First-principles data

the Bethe-Salpeter equation (on r2SCAN's bands) predicts that 3R-copper(I) gallium oxide (gap: HSE06) has a lowest singlet exciton binding energy from the Bethe–Salpeter equation of 0.272 eV, an energy difference ΔE between the first non-dark singlet state and the lowest singlet state of 235 meV and an exciton singlet–triplet splitting of 110.3 meV.

r2SCAN gives double perovskite Sr2HoRuO6 a ΔH_f of -2.8 eV atom⁻¹.

Experiment gives Tl2O3 (Ia-3) a volume of 14.61 Å³/atom (diffraction). PBE gives Tl2O3 (R-3c) (no spin) a mean atomic volume of 15 A^3/atom.

r2SCAN predicts that FeCl2 (C2/m) (bands: r2scan) has a frontier d-band width W of 2.68 eV, a largest hopping integral in the frontier d bands of 0.172 eV and a spread of the on-site energies of the frontier d orbitals of 1.99 eV.

r2SCANh predicts that LiCaSb (Pnma) has a ΔH_f of -1.1 eV atom⁻¹.

r2SCAN gives trigonal CsTl2F3 (#164) a ΔH_f of -2.2 eV atom⁻¹.

PW91 gives α-disodium disulfide (10-10) (17.6 Å film) (remark: doubtful: it includes the strain energy of another functional's geometry) a surface energy of 0.5 J/m2.

r2SCAN+rVV10, from the Fermi surface predicts that hexagonal Ca2PtZnGe2 (#187) has an average plasma frequency of 4.38 eV.

r2SCAN predicts that cubic titanium diberyllide (#227) has a ΔH_f of -0.3 eV atom⁻¹.

r2SCAN gives Sc2WAlC2 (P63/mmc) a decomposition energy (negative if stable) of 13 meV atom⁻¹.

Experimentally, NiB (oC8, Cmcm) has a = 2.93 Å (on the paper's own axes). Experimentally, unstrained NiB (CrB type, Cmcm) has a density of 7.13 g/cm³. PBEsol predicts that CrB-type nickel monoboride (-2.4% biaxial strain in the (100) plane) has a cell parameter a of 2.976 Å, a lattice parameter b of 7.131 Å, a cell length c of 2.897 Å, a crystallographic density D_x of 7.509 g/cm3, an average nearest-neighbor distance ⟨d_NN⟩ of 1.889 Å and a d_min(B–first shell) of 1.752 Å.

r2SCAN+rVV10 predicts that K3SbTe3 (P213) (remark: without LO-TO splitting) has a maximum zone-center phonon frequency (no LO-TO splitting) of 171 cm^-1.

When ZnS (zincblende, F-43m) at ambient pressure is measured, the band gap is 3.85 eV (19 K, measured value quoted from literature). PBEsol gives zinc-blende ZnS (at 9 GPa) a calculated minimum vertical band gap of 2.497 eV.

r2SCAN gives D022 niobium trialuminide a single-crystal elastic constant C33 of 292.3 GPa, a single-crystal elastic constant C44 of 115.7 GPa, an orientationally averaged unscreened plasma frequency of 1.598 eV, an in-plane Drude plasma frequency of 1.563 eV, a Drude plasma energy ħω_p along the c axis of 1.665 eV and a ⟨ρλ⟩ (orientational average) of 79.50 10⁻¹⁶ Ω m².

MACE-MPA-0 (machine-learned potential) predicts that trigonal Al2CS (#156) (-2.4% biaxial strain in the (11-20) plane) has a strain energy of 11.72 meV atom⁻¹ and a mean in-plane stress σ_∥ (positive = tensile) of -5.067 GPa.

As measured, NaMnSi2O6 (C2/c) has a density of 3.51 g/cm³ (clinopyroxene). r2SCAN predicts that NaMnSi2O6 (C2/c) has a crystallographic density D_x of 3.60 g/cm3, a decomposition energy (negative if stable) of -15 meV atom⁻¹ and a cohesion energy of 5.74 eV atom⁻¹.

r2SCAN predicts that tetragonal CoBe3 (#139) has a crystallographic density D_x of 4.29 g/cm3, a decomposition energy (negative if stable) of 37 meV atom⁻¹, a cohesion energy of 4.22 eV atom⁻¹ and a N(E_F) of 0.25 per eV per atom.

PBEsol predicts that YInV2O8 (I-4) has a ΔH_f of -2.6 eV atom⁻¹.

PBEsol, with polar phonons by Feynman's polaron gives rhombohedral MgZrN2 (#166) a Fröhlich polaron mass for electrons of 0.401 m_e.

r2SCAN predicts that tetragonal LiLaC4 (#123) has a mean atomic volume of 17 A^3/atom.

r2SCAN gives cubic Ni4Be3B (#229) a crystallographic density D_x of 6.75 g/cm3, a decomposition energy (negative if stable) of 55 meV atom⁻¹, a cohesion energy of 4.88 eV atom⁻¹ and a N(E_F) of 0.41 per eV per atom.

r2SCAN predicts that MoNi6Al (Fm-3m) has a mean atomic volume of 11 A^3/atom.

r2SCAN+rVV10 gives monoclinic Li11Si6As5Te22 (#5) a ΔH_f of -0.5 eV atom⁻¹.

r2SCAN gives cubic Sr4Au3 (#220) a mean atomic volume of 32 A^3/atom.

WC predicts that hexagonal AgBaAs (#187) has an average DOS within approximately ±0.2 eV of the Fermi level of 0.114 states/eV per atom.

r2SCAN gives orthorhombic Cs2PbSe2 (#72) a ΔH_f of -1.1 eV atom⁻¹.

r2SCAN predicts that tetragonal TiFeCo4Sn2 (#123) has a ΔH_f of -0.2 eV atom⁻¹.

r2SCAN gives trigonal PbGeBrF3 (#156) a mean atomic volume of 21 A^3/atom.

PBEsol+DMFT at 600 K with a fixed double counting, paramagnetic gives tetragonal TiMnAs (#129) (double counting: fixed, kelvin: 600) an energy gap from paramagnetic DMFT of 0.0 eV, a largest long-lived local moment along one axis in paramagnetic DMFT of 2.0 μ_B and a largest single-axis instantaneous local moment from dynamical mean-field theory of 2.65 μ_B.

Experimentally, unstrained BeSe (zincblende, F-43m) has a smallest direct gap of 5.5 eV (direct gap at zone centre). GW (G0W0 from PBE) gives B3 beryllium selenide (+2.4% uniaxial strain along [110]) a calculated minimum vertical band gap of 5.595 eV.

revTPSS gives half-Heusler MgPdSb (#216) a calculated band gap of 0.0 eV.

SevenNet-l3i5 (machine-learned potential) gives rhombohedral MgInAlO4 (#160) a softest optical mode frequency at q = 0 (negative if unstable) of 115.4 cm^-1.